MACE-MPA-0 (machine-learned potential) run on rhombohedral ordered Ta0.2Nb0.8N (space group #166) finished: enthalpy of formation = -0.93 eV/atom
r²SCAN+U run on Li2BaMnV2O8 (space group P-3) finished: mean Bader atomic volume of lithium = 3.1 Å3, mean Bader atomic volume of barium = 22.6 Å3, mean Bader atomic volume of manganese = 9.7 Å3, mean Bader atomic volume of vanadium = 7.5 Å3, mean Bader atomic volume of oxygen = 15.1 Å3
DFT (r2SCAN) run on monoclinic Zn6Au2Rh (space group #12) finished: ρλ along the worst axis = 16.0 ×10⁻¹⁶ Ω m²
r²SCAN+U run on trigonal CrPbNaF6 (space group #163) finished: m(Cr) = 2.41 Bohr magnetons
DFT (r2SCAN) run on Y2Mg (space group P4/mmm) finished: shear modulus of elasticity = 22.0 GPa, tensile modulus = 56.1 GPa, Poisson coefficient = 0.28, crystallographic density D_x = 3.76 g/cm³, bulk modulus −V(∂P/∂V) = 41.8 GPa, universal anisotropic index = 4.1
WC run on HfZn (space group P4/mmm), on the lattice of TiZn finished: DOS near E_F (about ±0.2 eV) = 0.691 states/eV per atom, ⟨v_F⟩ = 5.509 10⁵ m/s, direction-averaged Drude plasma frequency = 7.056 eV, free-carrier plasma energy in the ab plane = 7.819 eV, Drude plasma energy ħω_p along the c axis = 5.207 eV, orientation-averaged ρλ product = 6.580 10⁻¹⁶ Ω m²
r²SCAN+rVV10 shifted to the HSE06 gap run on tetragonal Al2BaS4 (space group #97) finished: direct optical absorption onset E_onset at 1 μm⁻¹ = 5.03 eV, calculated absorption threshold measured from the band-gap energy = 0.10 eV, direct optical absorption onset E_onset at 10 μm⁻¹ = 5.83 eV, direct optical absorption coefficient α at λ = 589 nm = 0.00 per μm, η_max of an ideal 0.5 μm thick solar cell (direct transitions only) = 0.0 %
rev-vdW-DF2 run on trigonal Ge2Bi2Te5, ε_biax = -2.4% in the (0001) plane, all other strains zero finished: total energy per atom referenced to zero strain = 11.77 meV/atom, average in-plane normal stress (+ tensile, − compressive) = -2.589 GPa
DFT (r2SCAN) run on monoclinic W6Si3C2N (space group #3) finished: atomic volume = 13.0 Å³/atom
r²SCAN+rVV10 run on triclinic C17Fe5NiO16 (space group #2) (remark: doubtful: the cell isn't fully relaxed) finished: atomic volume = 14.1 Å³/atom; vs measured: volume 15.32 Å³/atom (296 K, diffraction)
DFT (r2SCAN) run on tetragonal ordered CuGa0.5Al0.5S2 (space group #82) finished: elastic constant C11 = 118 GPa, elastic constant C12 = 69.4 GPa, elastic constant C13 = 72.4 GPa, elastic constant C33 = 122 GPa, elastic constant C44 = 53.2 GPa, elastic constant C66 = 53.2 GPa
DFT (r2SCAN) run on monoclinic PtRh6Mo2 (space group #12) finished: Mo 4d projected DOS at the Fermi level (states/eV per Mo atom) = 0.89, Rh 4d projected DOS at the Fermi level (states/eV per Rh atom) = 0.82, Pt 5d projected DOS at the Fermi level (states/eV per Pt atom) = 0.67
DFT (r2SCAN) run on Ni4Au2Si7 (space group C2/m) finished: mean Bader atomic volume of nickel = 12.7 Å3, mean Bader atomic volume of gold = 20.4 Å3, mean Bader atomic volume of silicon = 12.5 Å3
r²SCAN+D3(BJ) run on monoclinic GaCaH5 (space group #4), biaxial ε_∥ = +1%, (001) plane finished: calculated minimum direct band gap = 3.450 eV
r²SCAN with spin–orbit coupling run on orthorhombic MoP2 (space group #36), electron carriers (remark: The undoped crystal's own electrons and holes change the coefficient by 10 μV/K or more up to 10²¹ per cm³ at 300 K, up to 10²¹ at 600 K and up to 10²¹ at 900 K, and the second set's often at heavier doping and lower temperature too. Those values, of which some even have their sign reversed, hang on the overlap, and on giving electrons and holes the same relaxation time. r2SCAN can close a real gap. HSE06 gives these bands no gap) finished: thermoelectric power at 300 K and a carrier density of 1e+18 cm⁻³ = 1 μV K⁻¹, thermoelectric power at 300 K and a carrier density of 1e+19 cm⁻³ = 1 μV K⁻¹, thermoelectric power at 300 K and a carrier density of 1e+20 cm⁻³ = 1 μV K⁻¹, thermoelectric power at 300 K and a carrier density of 1e+21 cm⁻³ = -1 μV K⁻¹
DFT (r2SCAN) run on orthorhombic PtCoLiS4 (space group #74) finished: abs(C_Q) for Co = 24.6 MHz, frequency of the uppermost Co NQR line = 5.06 MHz
DFT (r2SCAN) run on orthorhombic B3Al4As6Bi (space group #44) finished: DOS near E_F (about ±0.4 eV) = 0.113 states/eV per atom
DFT (r2SCAN) run on trigonal Al4GeC2 (space group #143) finished: atomic volume = 14.1 Å³/atom
SCAN run on orthorhombic ReMo3S4Se4 (space group #25) finished: DOS near E_F (about ±0.4 eV) = 0.217 states/eV per atom
DFT (r2SCAN) run on Ga on amorphous SiO2 (remark: a learned potential made the glass) finished: gate electrode EWF = 4.188 eV, vacuum work function of the electrode cleaved from the insulator = 4.294 eV, rigid work of separation = 0.169 J/m^2
DFT (r2SCAN) run on cubic AlZrAu2(100) surface (space group #225), terminated by half a plane of Au, with ZrAl beneath finished: γ_surf = 1.66 J/m^2
DFT (r2SCAN) run on tetragonal RuNb6Ta (space group #139) finished: Ta 5d projected DOS at the Fermi level (states/eV per Ta atom) = 0.91, Nb 4d projected DOS at the Fermi level (states/eV per Nb atom) = 0.68, Ru 4d projected DOS at the Fermi level (states/eV per Ru atom) = 0.32
r²SCAN+rVV10 run on tetragonal ordered ZnTe0.875S0.125 (space group #111) finished: B_0 = 55 GPa
DFT (r2SCAN) run on L21 InPd2Sc finished: elastic constant C11 = 165 GPa, elastic constant C12 = 116 GPa, elastic constant C44 = 65.8 GPa
DFT (r2SCAN) run on HfNi4Al3 (space group P4/mmm) finished: mean Bader charge on hafnium atoms = 1.54 e, mean Bader charge on nickel atoms = -1.58 e, mean Bader charge on aluminum atoms = 1.59 e
r²SCAN+rVV10 run on UNCl (space group C2/m) finished: m(U) = 1.58 Bohr magnetons, m(N) = -0.12 Bohr magnetons
optB88-vdW run on monoclinic SnMgO3 (space group #11) (remark: without LO-TO splitting) finished: highest phonon wavenumber at q = 0 (without LO–TO splitting) = 680 1/cm
DFT (r2SCAN) run on tetragonal Al3Ga4Sr (space group #123) finished: Ga 4s PDOS per atom integrated over occupied states = 1.1, barycentre of the filled part of the Ga 4s band referenced to the Fermi energy = -6.33 eV, Ga 4p PDOS per atom integrated over occupied states = 2.1, barycentre of the filled part of the Ga 4p band referenced to the Fermi energy = -3.45 eV, Al 3p PDOS per atom integrated over occupied states = 2.2, barycentre of the filled part of the Al 3p band referenced to the Fermi energy = -3.59 eV
r²SCAN+rVV10 run on triclinic C14H24Ag2F4O4S4 (space group #2) finished: distance between the nearest hydrogen and carbon atoms = 1.09 Å, distance between the nearest carbon and oxygen atoms = 1.24 Å, distance between the nearest carbon and fluorine atoms = 1.36 Å, distance between the nearest carbon and sulfur atoms = 1.81 Å, distance between the nearest silver and oxygen atoms = 2.32 Å
DFT (r2SCAN) run on T1-Mo5Si3 finished: g(E_F) = 0.50 per eV per atom
DFT (r2SCAN) run on hexagonal Al2Sc (space group #194) finished: unscreened Drude plasma frequency ħω_p = 3.00 eV, lowest unscreened intraband plasma energy over electric-field directions = 1.80 eV, lowest-energy plasmon = 15.07 eV, localised surface plasmon Q factor (−ε_1/ε_2) for 633 nm light = 0.03, solar energy absorption of an opaque layer = 40 %, VLT (10 nm film) = 17 %
r²SCAN+rVV10 shifted to the HSE06 gap run on monoclinic Cs2AsTe3 (space group #14) finished: calculated absorption threshold measured from the band-gap energy = 0.16 eV, direct optical absorption onset E_onset at 10 μm⁻¹ = 1.81 eV, direct optical absorption coefficient α at λ = 589 nm = 21 per μm, η_max of an ideal 0.5 μm thick solar cell (direct transitions only) = 26.9 %